DFT results

r2SCAN+D3(BJ) run on HfZrS3Te in P3m1, Ta substituting for Hf, 1 in 4 finished: energy of substitution = 2.63 eV
PBE0 run on layered perovskite F₄MgRb₂ finished: net spin moment = 0.00 μ_B/atom
PBE run on I₂La₂Po in P3̄m1 finished: mass density = 5.63 g/cm^3, cohesive energy per atom = 4.06 eV atom⁻¹, total density of states (TDOS) at EF = 0.65 per eV per atom
HSE06 run on CdClO₂Tl in C2/m finished: computed energy band gap = 1.62 eV
r2SCAN run on Au₃Ga in Cmcm finished: mass density = 15.46 g/cm^3, cohesive energy per atom = 3.32 eV atom⁻¹, total density of states (TDOS) at EF = 0.349 per eV per atom
r2SCAN run on Mn2VF6 in C2/m finished: largest local moment = 4.23 Bohr magnetons, magnetic polarization J = 0.20 T, energy of the lowest non-ferromagnetic order relative to the ferromagnetic state = -22 meV per magnetic atom
r2SCAN+U run on BaCo2O4 in Ama2 finished: computed direct band gap = 1.55 eV
r2SCAN+D3(BJ) run on SeTeZr in P3m1, atomically thin sheet, thickness of 2 layers finished: cleaving energy = 0.37 J/m^2
HSE06 run on AlKTe₂ in I4̄2d finished: computed direct band gap = 3.04 eV, mass density = 3.62 g/cm^3
r2SCAN run on MnO₆Te₂Tl₂ in R3̄m finished: computed direct band gap = 1.77 eV
PBEsol run on double perovskite Ba2MgWO6 in Fm-3m finished: average volume per atom = 13.2 Å^3/atom [experimental value: volume = 13.35 Å³/atom (diffraction)]
r2SCAN+D4 run on Si2SbH in Pnma finished: net spin moment = 0.00 μ_B/atom
PBE run on bcc potassium metal finished: density of states within about 0.4 eV of the Fermi energy = 0.775 states/eV per atom, Hill-averaged shear modulus GH = 1.24 GPa, polycrystalline Young's modulus (Hill) = 3.34 GPa, C11 = 4.12 GPa, C12 = 3.45 GPa, C44 = 2.72 GPa [experimental value: shear modulus = 1.3 GPa (bcc), Young's modulus = 3.4 GPa, C11 = 3.7 GPa (cubic, single crystal, 295 K), C12 = 3.15 GPa (single crystal), C44 = 1.88 GPa (bcc, single crystal, 295 K, adiabatic)]
r2SCAN run on CuO₃Y in P6₃/mmc finished: energy relative to competing phases = 77 meV per atom, total density of states (TDOS) at EF = 0.15 per eV per atom
r2SCAN, initial state alone run on LaThPd2Si6 in P4mm, element: Pd finished: mean initial-state EB(Pd 3d5/2) = 337.13 eV, maximum Pd 3d5/2 BE difference between sites (initial-state estimate) = 0.14 eV
PET-MAD-S 1.6+D3(BJ) (machine-learned potential) run on zinc germanium dinitride (ZnGeN₂) in R3̄m, under biaxial strain of -1.2% in the (0001) plane finished: average volume per atom = 9.2 Å^3/atom [experimental value: unstrained ZnGeN2 (Pna21): volume = 11.40 Å³/atom (diffraction)]
r2SCAN run on MnNi3C in Pm-3m finished: largest local moment = 4.17 Bohr magnetons, magnetic polarization J = 1.24 T, magnitude of the spin polarisation P at the Fermi energy = 76 %, energy of the lowest non-ferromagnetic order relative to the ferromagnetic state = 79 meV per magnetic atom
PBE run on PPtZr in P6̄m2 finished: E_form = -1.12 eV atom⁻¹
HSE06 run on NaORb in Pnma finished: computed direct band gap = 4.02 eV
PET-OMat-S (machine-learned potential) run on IrCuAl3 in P3m1 (remark: without LO-TO splitting) finished: maximum zone-center phonon frequency (no LO-TO splitting) = 366 cm-1
LDA run on AlGa₂NP₂ in I4̄m2 finished: E_form = -0.43 eV atom⁻¹
r2SCAN+rVV10 run on MnNa₂Se₂ in Ibam finished: mass density = 3.65 g/cm^3, energy relative to competing phases = -32 meV per atom, cohesive energy per atom = 3.40 eV atom⁻¹
PBEsol run on layered LiCoO2 in R-3m, +1.5% biaxial strain in the (0001) plane, other dimensions held finished: lowest q = 0 optical phonon frequency ν_opt (minus sign if imaginary) = 222.2 cm-1
isotropic Eliashberg theory in PBEsol run on B2 ScZn finished: isotropic Eliashberg Tc = 0.0 K
PBE run on HInO₂ in Pmn2₁, (100) surface plane, 13.3 Å slab finished: film thickness t from the outermost nuclear positions = 12.05 angstrom, minimum nearest-neighbour distance = 1.020 angstrom
vdW-DF-cx run on GeHfO₈SiSn in Imm2 (remark: doubtful: it includes the strain energy of another functional's geometry) finished: Sn₂SiGeO₈–Hf₂SiGeO₈ mixing energy (Immm endmembers as reference) = 9.798 meV per atom
r2SCAN run on Y4MgNi4 in Immm finished: average volume per atom = 20.6 Å^3/atom
PBE run on ordered TiGe₀.₂₅Si₁.₇₅ in C2, substitutional Ga on the Si site (site 1 of 5), x_Ga = 14.3% finished: lattice parameter along the a axis = 4.870 angstrom, cell parameter along the b axis = 8.362 angstrom, lattice constant c = 8.673 angstrom, average distance from the dopant site to its 10 nearest neighbors = 2.727 angstrom, ΔV/V (per-atom volumes) = 2.211 %
r2SCAN run on GaNY₃ in Pm3̄m finished: E_form = -1.12 eV atom⁻¹
HSE06+D3 run on pyrargyrite silver orthothioantimonite finished: net spin moment = 0.00 μ_B/atom
r2SCANh run on lead indium tantalate (Pb₂InTaO₆) in R3 finished: computed energy band gap = 4.04 eV
PET-OMAD-S (machine-learned potential) run on CdGaInTe₄ in I4̄ finished: K0 = 27 GPa